DFT results

SrAg2GeSi (space group I4mm, no. 107), (101) face, Sr termination above Ag and Si
functional: r2SCAN meta-GGA
work function: 1.89 eV

melt-quenched amorphous Si0.56N0.44 (ρ = 2.637 g/cm³)
functional: r2SCAN+rVV10
remark: a learned potential made the glass; this method failed its lab check; its conductivities tend to be low
Allen-Feldman thermal conductivity (100 K): 0.444 W/(m K)
Allen-Feldman thermal conductivity (150 K): 0.678 W/(m K)
Allen-Feldman thermal conductivity (200 K): 0.842 W/(m K)
Allen-Feldman thermal conductivity (250 K): 0.956 W/(m K)
Allen-Feldman thermal conductivity (400 K): 1.14 W/(m K)
Allen-Feldman thermal conductivity (500 K): 1.20 W/(m K)

Ca8Au2Sn (space group C2/m, no. 12)
functional: r2SCAN meta-GGA
mean Bader charge (Ca): 1.19 e
mean Bader charge (Au): -3.32 e
mean Bader charge (Sn): -2.85 e

BaAc2NpN5 (space group Immm, no. 71)
functional: r2SCAN meta-GGA
electrons per atom (filled shells, Np 6d): 1.9
band centre from the valence band top (filled shells, Np 6d): -3.25 eV
electrons per atom (filled shells, Np 5f): 3.8
band centre from the valence band top (filled shells, Np 5f): -1.96 eV
electrons per atom (filled shells, N 2p): 3.8
band centre from the valence band top (filled shells, N 2p): -2.09 eV

LaCoGe3 (space group I4mm)
functional: r2SCAN meta-GGA
volume: 18.6 Å³/atom
measured: volume = 18.67 Å³/atom (diffraction)

Gd2V2O2Se3 (space group R-3m, no. 166)
functional: HSE06 hybrid DFT
calculated band gap: 2.61 eV

YZnPO (space group R-3m)
functional: r2SCAN+rVV10
magnetic moment: 0.00 μB/atom

BaAu2SnS4 (space group C2221), interstitial H
functional: HSE06 hybrid DFT
remark: further charges may be stable
transition level above valence band (+1/-1): 1.05 eV
transition level below conduction band (+1/-1): 0.43 eV